{"compound": "Cs5FeO4", "space_group": "P21/c", "method": "HSE", "computed band gap E_g [eV]": 2.97}
{"compound": "GaCsBr4", "space_group": "Pnma", "system": "(001) surface, film 10.0 angstroms in thickness", "method": "HSE", "computed band gap E_g [eV]": 4.89}
{"compound": "CdCN2", "space_group": "R-3m", "system": "biaxially strained by +1% in the (0001) plane, cell otherwise fixed", "method": "evGW0@r²SCAN", "computed band gap E_g [eV]": 3.98}
{"compound": "K5PdAgO2", "space_group": "P4/mmm", "system": "+2% uniaxial strain along [001]", "method": "M06-2X", "remark": "doubtful", "computed band gap E_g [eV]": 2.94}
{"compound": "CuNi4Hf", "space_group": "F-43m", "system": "using the TaNi4Cu cell parameters", "method": "HSE", "computed band gap E_g [eV]": 0.00}
{"compound": "PbRbCl3", "space_group": "R-3c", "system": "using the RbPbBr3 cell parameters", "method": "HSE", "computed band gap E_g [eV]": 3.54}
{"compound": "PrHF10B2", "space_group": "P2_1/m", "method": "r²SCAN", "remark": "4f levels left out", "computed band gap E_g [eV]": 8.52}
{"compound": "In2AgCu3", "space_group": "P1", "method": "r²SCAN+rVV10", "computed band gap E_g [eV]": 0.00}
{"compound": "Y3Tl3ZrTe8", "space_group": "R-3m", "method": "HSE", "computed band gap E_g [eV]": 0.72}
{"compound": "dreyerite (VBiO4)", "method": "DD-RSH-CAM", "computed band gap E_g [eV]": 4.73}
{"compound": "SnAg2GeBr6", "space_group": "R3", "method": "DD-r²SCANH", "computed band gap E_g [eV]": 4.51}
{"compound": "GaZn2HgCu3SiTe8", "space_group": "P222", "method": "HSE", "computed band gap E_g [eV]": 0.95}
{"compound": "Rh3Sr2Sb4", "space_group": "Fmmm", "system": "(001) surface, film 13.3 angstroms in thickness", "method": "HSE", "computed band gap E_g [eV]": 0.00}
{"compound": "ZnMg2HgSeTe3", "space_group": "Amm2", "method": "GGA-PBEsol", "computed band gap E_g [eV]": 0.42}
{"compound": "V3LiO8", "space_group": "P2_1/m", "method": "BEEF-vdW", "computed band gap E_g [eV]": 1.56}
{"compound": "monoclinic NbSmO4", "experiment": "band gap = 4.95 eV (monoclinic fergusonite, powder, UV-vis diffuse reflectance)", "method": "r²SCAN", "remark": "4f levels left out", "computed band gap E_g [eV]": 4.19}
{"compound": "W2VNb", "space_group": "Immm", "method": "r²SCAN", "computed band gap E_g [eV]": 0.00}
{"compound": "Br2ICl", "space_group": "C2/m", "method": "DD-PBE0", "computed band gap E_g [eV]": 2.02}
{"compound": "PtPd3Co2", "space_group": "C2/m", "method": "HSE", "computed band gap E_g [eV]": 0.00}
{"compound": "ZrClBr2", "space_group": "Ama2", "method": "HSE06+D3(BJ)", "remark": "doubtful", "computed band gap E_g [eV]": 1.13}
{"compound": "AmMn2BaO5", "space_group": "P4/mmm", "method": "HSE", "computed band gap E_g [eV]": 0.00}
{"compound": "UMn2Sr3O9", "space_group": "P-3m1", "method": "HSE", "computed band gap E_g [eV]": 0.00}
{"compound": "TiZn2O4", "space_group": "Fd-3m", "experiment": "optical gap = 3.44 eV (cubic inverse spinel, direct Tauc plot, phase assigned within multiphase powder, diffuse reflectance Tauc plot)", "method": "HSE", "computed band gap E_g [eV]": 5.16}
{"compound": "NaCoPu2O8", "space_group": "Cmmm", "method": "HSE", "computed band gap E_g [eV]": 0.05}